compound & space group & system & functional & remark & result & measured \\
\hline
ordered Mg₀.₂₅Zn₀.₇₅Te & #121 & holes & r2SCAN+SOC & - & Seebeck coefficient at 900 K (doping 1e+18 per cm³) 632 μV/K; Seebeck coefficient at 900 K (doping 1e+19 per cm³) 435 μV/K; Seebeck coefficient at 900 K (doping 1e+20 per cm³) 244 μV/K; Seebeck coefficient at 900 K (doping 1e+21 per cm³) 96 μV/K & - \\
ordered Hf₀.₅Zr₀.₅O₂ & #7 & defect pair of interstitial H and a vacant O site, modeled as an ordered alloy & r²SCAN & - & metastable transition level above valence band (+3/+2) 2.91 eV & - \\
ordered AgGaTe₁.₅S₀.₅ & #5 & - & r2SCAN+rVV10 & - & energy above hull 20 meV/atom; cohesive energy 3.24 eV/atom; density 5.79 g/cm³; formation energy with spin-orbit coupling -0.355 eV/atom & - \\
BNiRu₂Sc & #123 & - & r²SCAN & - & states at the Fermi level 0.58 per eV per atom & - \\
kyawthuite (BiO₄Sb) & #15 & - & Boltzmann equation in r2SCAN & - & share of the lattice thermal conductivity that is tunnelling between modes at 300 K by the Boltzmann equation in r2SCAN 3.48 %; ratio of the best direction's lattice thermal conductivity to the worst's at 300 K by the Boltzmann equation in r2SCAN 1.76; lattice thermal conductivity in r2SCAN at 300 K in the worst direction 6.05 W/(m K); mean width of the phonons, as a share of their frequency, at 300 K by the Boltzmann equation in r2SCAN 1.43 %; mean lattice thermal conductivity at 300 K by the Boltzmann equation in r2SCAN 7.80 W/(m K) & - \\
CaYGa3O7 & Cmm2 & - & r²SCAN & - & electrons per atom (filled shells, O 2p) 5.0; band centre from the valence band top (filled shells, O 2p) -1.76 eV & - \\
AgRhS2 & R-3m & - & r²SCAN & - & electrons per atom (filled shells, Ag 4d) 9.8; band centre from the valence band top (filled shells, Ag 4d) -3.72 eV; electrons per atom (filled shells, Rh 4d) 7.8; band centre from the valence band top (filled shells, Rh 4d) -2.42 eV; electrons per atom (filled shells, S 3p) 4.5; band centre from the valence band top (filled shells, S 3p) -3.55 eV & - \\
Ca₂CrO₆Ta & #11 & - & r2SCAN+U & - & largest spin moment within a sphere 2.40 μB; best other order less best altermagnet -3.3 meV per magnetic atom & - \\
Na2PtIr2S6 & C2/m & - & r²SCAN & - & field gradient Vzz (Na) -0.113 ×10²¹ V/m²; field gradient's asymmetry (Na) 0.30; quadrupole coupling size (Na) 0.284 MHz; highest NQR line (Na) 0.144 MHz & - \\
As₂O₇SrZn & #14 & - & r²SCAN & - & volume 13.8 Å³/atom & - \\
Nb12ZnSn3 & Pmmm & - & r²SCAN & - & reflectance (450 nm) 55 %; reflectance (550 nm) 56 %; reflectance (633 nm) 60 %; reflectance (650 nm) 60 % & - \\
Li₃Sn₄Zn₂ & #194 & - & r²SCAN & - & volume 21.6 Å³/atom & volume = 21.82 Å³/atom (293 K, diffraction) \\
Al₂Ca₂Hf₂O₉ & #60 & Li-on-Ca substitution, growth conditions most conducive to defect formation & r2SCAN with HSE06 band edges & further charges may be stable & formation energy with Fermi level in mid gap 0.27 eV & - \\
CaMg₁₅O₁₆ & #51 & - & HSE & - & volume 9.6 Å³/atom & - \\
HgIn₄P₄S & #82 & temperature: 300 & r²SCAN & - & lattice thermal conductivity along c at 300 K by the Boltzmann equation in r2SCAN 5.27 W/(m K) & - \\
AuFeI₄ & #82 & - & r2SCAN+U+rVV10 & - & Curie Weiss temperature -175 K & - \\